Computed values

ReB2-type ruthenium diboride by r²SCAN => shear modulus 191 GPa, Young's modulus 476 GPa, Poisson ratio 0.25, density 7.66 g/cm³, hydrostatic bulk modulus 303 GPa, universal anisotropy index 0.52; vs experiment: RuB2 (Pmmn): Young's modulus = 366 GPa (polycrystal, nanoindentation), density = 7.567 g/cm³ (X-ray), bulk modulus = 281 GPa (X-ray diffraction under pressure)
monoclinic Pt3S8Sn (C2/m) by BEEF-vdW (remark: doubtful: it relaxed to a cell whose proportions differ from the given one's by over 8%) => volume 22.5 Å³/atom
triclinic F6O2Rh (P-1), under 2 GPa by rVV10 => volume 12.3 Å³/atom; vs experiment: F6O2Rh (P-1) at ambient pressure: volume = 12.90 Å³/atom (diffraction)
CoSCl (Pmmn) by r2SCAN+rVV10 shifted to the HSE06 gap => refractive index at long wavelengths 3.67, electronic permittivity 13.4, birefringence at long wavelengths 2.491, birefringence at 589 nm 0.494, onset of direct absorption at 1 per μm 1.30 eV, theoretical onset above band gap 0.12 eV
RbKTcF6 (P-31c) by r²SCAN => theoretical band gap 2.82 eV
Nb2Se (C2/m) by r²SCAN => bulk modulus 128 GPa
orthorhombic Al5P3Se3 (Pmm2) by r²SCAN => r2SCAN gap without the coupling 1.24 eV
monoclinic Cu2Nb8O21 (C2/m) by r²SCAN => strongest infrared line 435 cm-1, strongest infrared line's intensity 5522 km/mol, total infrared intensity 51228 km/mol, highest polar longitudinal frequency 978 cm-1
triclinic Al2CrS4 (P-1), T = 300 K by r²SCAN => lattice thermal conductivity within one 100 nm grain (a) 3.0 W/(m K), lattice thermal conductivity within one 100 nm grain (b) 2.7 W/(m K), lattice thermal conductivity within one 100 nm grain (c) 2.3 W/(m K)
eitelite C2MgNa2O6 by LAK => bulk modulus 88 GPa; vs experiment: bulk modulus = 68.6 GPa (single crystal, synchrotron single-crystal XRD in a diamond-anvil cell)
cubic CoHfPdZn (F-43m) by r²SCAN => bulk modulus 157 GPa
trigonal ordered W0.5Mo0.5S2 (P-3m1), niobium replacing tungsten (Nb_W), growth conditions giving the lowest defect formation energy by r2SCAN+rVV10 with HSE06 band edges => formation energy with Fermi level in mid gap -0.25 eV
chalcopyrite magnesium silicon phosphide (I-42d) by AMSET (on r2SCAN's bands) => mobility of electrons in the photodiode 406.9 cm²/(V s), mobility of holes in the photodiode 208.7 cm²/(V s)
GaAl2Sb3 (Cc), 121Sb Mössbauer spectrum by r2SCAN+rVV10 => mean isomer shift against InSb 1.23 mm/s
zinc blende ZnS (F-43m) by OFR2 => isotropic shear modulus 34.1 GPa, isotropic Young's modulus 89.2 GPa, isotropic Poisson's ratio 0.309, elastic constant C11 105 GPa, elastic constant C12 64.0 GPa, elastic constant C13 64.0 GPa; vs experiment: shear modulus = 31.2 GPa (β), Young's modulus = 74.5 GPa (Cleartran grade), Poisson's ratio = 0.31 (cubic, polycrystal, 293 K), C11 = 104.6 GPa (zincblende, 300 K), C12 = 65.3 GPa (single crystal, 300 K)
tetragonal AcBaMnO4 (I4mm) by r2SCAN+U => states at the Fermi level per eV per atom of its element (Ba 5d) 0.013, states at the Fermi level per eV per atom of its element (Mn 3d) 0.37, states at the Fermi level per eV per atom of its element (Ac 6d) 0.014, states at the Fermi level per eV per atom of its element (Ac 5f) 0.005, states at the Fermi level per eV per atom of its element (O 2p) 0.11